Q: What does r2SCAN, harmonic, at constant volume give for cubic Ir8Lu3MgSc4 [No. 221]?
A: The lattice specific heat at 298 K in the harmonic approximation (r2SCAN) is 378 J/(mol K).

Q: What does r2SCAN, harmonic, at constant volume give for hexagonal AsPd2Te [No. 187] (element: Te)?
A: The lattice specific heat at 298 K in the harmonic approximation (r2SCAN) is 97.2 J/(mol K).

Task: estimate the r2SCAN, harmonic, at constant volume result for rhombohedral CuGeRu5V3 [No. 166].
Answer: lattice specific heat at 298 K in the harmonic approximation (r2SCAN) 230 J/(mol K)

Q: What does r2SCAN, harmonic, at constant volume give for tetragonal In2OY4 [No. 139] (element: O)?
A: The lattice specific heat at 298 K in the harmonic approximation (r2SCAN) is 165.2 J/(mol K).

Q: What does r2SCAN, harmonic, at constant volume give for orthorhombic Ga2Ge2Ir2RuZn [No. 34]?
A: The lattice specific heat at 298 K in the harmonic approximation (r2SCAN) is 187.2 J/(mol K).

Q: What does r2SCAN, harmonic, at constant volume give for NiAs-type manganese monoarsenide (MnAs)?
A: The lattice specific heat at 298 K in the harmonic approximation (r2SCAN) is 47.2 J/(mol K).
As measured, MnAs (P63/mmc) has a heat capacity of 66.2 J/(mol K) (301 K, ferromagnetic state, below the transition).

Q: What does r2SCAN+rVV10, harmonic, at constant volume give for Y2N [R-3m]?
A: The lattice specific heat at 298 K in the harmonic approximation (r2SCAN) is 66.6 J/(mol K).

Q: What does r2SCAN, harmonic, at constant volume give for Y2HfN3 [P-3m1]?
A: The lattice specific heat at 298 K in the harmonic approximation (r2SCAN) is 121.2 J/(mol K).

Task: estimate the r2SCAN, harmonic, at constant volume result for monoclinic Ca5O6Zn [No. 12] (element: Zn).
Answer: lattice specific heat at 298 K in the harmonic approximation (r2SCAN) 252 J/(mol K)

Task: estimate the r2SCAN+rVV10, harmonic, at constant volume result for triclinic Ag2GeHgS3Te [No. 1] (element: Ge).
Answer: lattice specific heat at 298 K in the harmonic approximation (r2SCAN) 187.2 J/(mol K)

Task: estimate the r2SCAN, harmonic, at constant volume result for cubic AlGaIr2 [No. 225].
Answer: lattice specific heat at 298 K in the harmonic approximation (r2SCAN) 92.0 J/(mol K)

Q: What does r2SCAN, harmonic, at constant volume give for orthorhombic Co5Pt [No. 65]?
A: The lattice specific heat at 298 K in the harmonic approximation (r2SCAN) is 139.2 J/(mol K).

Q: What does r2SCAN+rVV10, harmonic, at constant volume give for zinc-blende ZnS [No. 216]?
A: The lattice specific heat at 298 K in the harmonic approximation (r2SCAN) is 44.8 J/(mol K).
Experiment gives it a heat capacity of 46 J/(mol K) (298.15 K, evaluated table of thermochemical data).

Q: What does r2SCAN+rVV10, harmonic, at constant volume give for NaAlO2 [I-42d]?
A: The lattice specific heat at 298 K in the harmonic approximation (r2SCAN) is 71.6 J/(mol K).
In the lab, NaAlO2 (Pna21) shows a heat capacity of 73.3 J/(mol K) (298.15 K).

Q: What does r2SCAN+rVV10, harmonic, at constant volume give for ScMo2S4Cl3 [P312]?
A: The lattice specific heat at 298 K in the harmonic approximation (r2SCAN) is 216 J/(mol K).

Task: estimate the r2SCAN, harmonic, at constant volume result for monoclinic AlBe2Cl8Ge4LiS8 [No. 9].
Answer: lattice specific heat at 298 K in the harmonic approximation (r2SCAN) 516 J/(mol K)

Q: What does r2SCAN, harmonic, at constant volume give for YZn5 [P6/mmm]?
A: The lattice specific heat at 298 K in the harmonic approximation (r2SCAN) is 143.4 J/(mol K).

Task: estimate the r2SCAN, harmonic, at constant volume result for cubic AlOY3 [No. 221].
Answer: lattice specific heat at 298 K in the harmonic approximation (r2SCAN) 114.0 J/(mol K)

Task: estimate the r2SCAN, harmonic, at constant volume result for rhombohedral MgNiO6Pr2 [No. 148] (element: Ni).
Answer: lattice specific heat at 298 K in the harmonic approximation (r2SCAN) 191 J/(mol K)

Task: estimate the r2SCAN+rVV10, harmonic, at constant volume result for hexagonal strontium chloride hydroxide (Sr(OH)Cl) [No. 186].
Answer: lattice specific heat at 298 K in the harmonic approximation (r2SCAN) 77.2 J/(mol K)

Task: estimate the r2SCAN, harmonic, at constant volume result for monoclinic KO8Ta3 [No. 14].
Answer: lattice specific heat at 298 K in the harmonic approximation (r2SCAN) 227 J/(mol K)

Task: estimate the r2SCAN, harmonic, at constant volume result for orthorhombic AlBV [No. 63].
Answer: lattice specific heat at 298 K in the harmonic approximation (r2SCAN) 54.6 J/(mol K)

Q: What does r2SCAN, harmonic, at constant volume give for hexagonal InNi3Sn2 [No. 191]?
A: The lattice specific heat at 298 K in the harmonic approximation (r2SCAN) is 142.2 J/(mol K).

Task: estimate the r2SCAN, harmonic, at constant volume result for antiperovskite Ca3GeN.
Answer: lattice specific heat at 298 K in the harmonic approximation (r2SCAN) 113.5 J/(mol K)

Q: What does r2SCAN+rVV10, harmonic, at constant volume give for orthorhombic CaNi3Zn2 [No. 65]?
A: The lattice specific heat at 298 K in the harmonic approximation (r2SCAN) is 140.4 J/(mol K).

Task: estimate the r2SCAN, harmonic, at constant volume result for hexagonal InNiY [No. 189].
Answer: lattice specific heat at 298 K in the harmonic approximation (r2SCAN) 72.3 J/(mol K)

Q: What does r2SCAN, harmonic, at constant volume give for tetragonal AlBCu2S4 [No. 82]?
A: The lattice specific heat at 298 K in the harmonic approximation (r2SCAN) is 164.0 J/(mol K).

Task: estimate the r2SCAN, harmonic, at constant volume result for BeZnSi2As4 [I-4].
Answer: lattice specific heat at 298 K in the harmonic approximation (r2SCAN) 171.2 J/(mol K)

Q: What does r2SCAN, harmonic, at constant volume give for K6MgCl8 [Fm-3m]?
A: The lattice specific heat at 298 K in the harmonic approximation (r2SCAN) is 360 J/(mol K).

Q: What does r2SCAN, harmonic, at constant volume give for tetragonal LiPd6Te [No. 139]?
A: The lattice specific heat at 298 K in the harmonic approximation (r2SCAN) is 188.8 J/(mol K).

Q: What does r2SCAN, harmonic, at constant volume give for monoclinic KMn4O8 [No. 8] (element: K)?
A: The lattice specific heat at 298 K in the harmonic approximation (r2SCAN) is 235 J/(mol K).

Task: estimate the r2SCAN, harmonic, at constant volume result for rhombohedral Al2Cu15La2 [No. 166].
Answer: lattice specific heat at 298 K in the harmonic approximation (r2SCAN) 450 J/(mol K)